Calculated properties

At the r²SCAN level, La2Ni3IrSn4 (P-4m2) shows a shear modulus μ of 38.2 GPa, a Young's modulus E of 102 GPa, a Poisson's ratio ν of 0.34, a density of 8.99 g cm⁻³, a bulk modulus of elasticity of 107 GPa and an elastic anisotropy (universal index) of 0.26.

At the r2SCAN+rVV10 level, Tl2GeAs2S6 (#147) shows a shear modulus μ of 20 GPa and a Young's modulus E of 51 GPa.

At the r2SCAN+U level, Fe2O(PO4) (#15) shows a shear modulus μ of 69.4 GPa, a Young's modulus E of 183 GPa, a Poisson's ratio ν of 0.32, a density of 4.11 g cm⁻³, a bulk modulus of elasticity of 164 GPa and an elastic anisotropy (universal index) of 0.07. When Fe2O(PO4) (α, Pnma) is measured, the density is 4.039 g/cm³ (single crystal).

According to r²SCAN, CaAu2Zn2 (#139) has a shear modulus μ of 15.8 GPa, a Young's modulus E of 44.4 GPa, a Poisson's ratio ν of 0.41, a density of 9.43 g cm⁻³, a bulk modulus of elasticity of 74.4 GPa and an elastic anisotropy (universal index) of 1.4.

According to r²SCAN, Mn2TaAl (#225) has a shear modulus μ of 75 GPa and a Young's modulus E of 184 GPa.

At the r2SCAN+U level, ZnCoTi(PO4)3 (R3c) shows a shear modulus μ of 52.4 GPa, a Young's modulus E of 140 GPa, a Poisson's ratio ν of 0.34, a density of 3.53 g cm⁻³, a bulk modulus of elasticity of 146 GPa and an elastic anisotropy (universal index) of 0.64.

At the r2SCAN+rVV10 level, C8H22I6N2 (#2) shows a shear modulus μ of 4.7 GPa, a Young's modulus E of 12.5 GPa, a Poisson's ratio ν of 0.33, a density of 2.96 g cm⁻³, a bulk modulus of elasticity of 10.0 GPa and an elastic anisotropy (universal index) of 5.7.

According to r2SCAN+rVV10, Y2Sn3Sb (#38) has a shear modulus μ of 42 GPa and a Young's modulus E of 104 GPa.

At the r2SCAN+rVV10 level, C2H4O (#14) shows a shear modulus μ of 6.3 GPa, a Young's modulus E of 16.0 GPa, a Poisson's ratio ν of 0.28, a density of 1.27 g cm⁻³, a bulk modulus of elasticity of 12.0 GPa and an elastic anisotropy (universal index) of 0.65.

At the r²SCAN level, K3Sb7O9S3 (#173) shows a shear modulus μ of 13.5 GPa, a Young's modulus E of 35.0 GPa, a Poisson's ratio ν of 0.30, a density of 3.94 g cm⁻³, a bulk modulus of elasticity of 28.7 GPa and an elastic anisotropy (universal index) of 1.3.

At the r²SCAN level, CaPd2AsP (#107) shows a shear modulus μ of 40.1 GPa, a Young's modulus E of 107 GPa, a Poisson's ratio ν of 0.33, a density of 6.70 g cm⁻³, a bulk modulus of elasticity of 107 GPa and an elastic anisotropy (universal index) of 0.35.

According to r2SCAN+U+rVV10, Fe3TeI5 (#8) has a shear modulus μ of 10 GPa and a Young's modulus E of 25 GPa.

At the r²SCAN level, FrAu (Fm-3m) shows a shear modulus μ of 4 GPa and a Young's modulus E of 11 GPa.

At the r²SCAN level, Hf9W4Se (P63/mmc) shows a shear modulus μ of 64 GPa and a Young's modulus E of 167 GPa.

At the r2SCAN+rVV10 level, Be2PoTe (R3m) shows a shear modulus μ of 39 GPa and a Young's modulus E of 94 GPa.

According to r²SCAN, MgNbIrZn (#216) has a shear modulus μ of 61.1 GPa, a Young's modulus E of 163 GPa, a Poisson's ratio ν of 0.34, a density of 9.97 g cm⁻³, a bulk modulus of elasticity of 168 GPa and an elastic anisotropy (universal index) of 2.1.

At the r²SCAN level, In5P3Te3 (#7) shows a shear modulus μ of 23 GPa and a Young's modulus E of 59 GPa.

According to r2SCAN+rVV10, Cu4Zn3Ga2 (R-3m) has a shear modulus μ of 37 GPa and a Young's modulus E of 101 GPa.

At the r²SCAN level, CaMg5Ag2 (#71) shows a shear modulus μ of 16.1 GPa, a Young's modulus E of 42.9 GPa, a Poisson's ratio ν of 0.33, a density of 3.35 g cm⁻³, a bulk modulus of elasticity of 41.1 GPa and an elastic anisotropy (universal index) of 4.0.

At the r²SCAN level, Ca5Si3 (#140) shows a shear modulus μ of 31.5 GPa, a Young's modulus E of 76.0 GPa, a Poisson's ratio ν of 0.21, a density of 2.19 g cm⁻³, a bulk modulus of elasticity of 42.6 GPa and an elastic anisotropy (universal index) of 0.36. As measured, it has a density of 2.22 g/cm³ (Cr5B3 type, single crystal, X-ray density).

At the r2SCAN+U level, Fe4Nb2O9 (#9) shows a shear modulus μ of 47.2 GPa, a Young's modulus E of 129 GPa, a Poisson's ratio ν of 0.37, a density of 5.44 g cm⁻³, a bulk modulus of elasticity of 164 GPa and an elastic anisotropy (universal index) of 0.29. Experimentally, Fe4Nb2O9 (trigonal, corundum-derived, P-3c1) has a bulk modulus of 155 GPa (powder, 300 K, high-pressure XRD equation of state).

At the r2SCAN+U level, CuMo2O7 (#13) shows a shear modulus μ of 18 GPa and a Young's modulus E of 46 GPa.

At the r²SCAN level, Sc5TaC4 (#12) shows a shear modulus μ of 99.3 GPa, a Young's modulus E of 238 GPa, a Poisson's ratio ν of 0.20, a density of 5.07 g cm⁻³, a bulk modulus of elasticity of 131 GPa and an elastic anisotropy (universal index) of 0.11.

At the r²SCAN level, Cu4O(PO4)2 (#2) shows a shear modulus μ of 41.9 GPa, a Young's modulus E of 108 GPa, a Poisson's ratio ν of 0.29, a density of 4.51 g cm⁻³, a bulk modulus of elasticity of 70.3 GPa and an elastic anisotropy (universal index) of 1.9.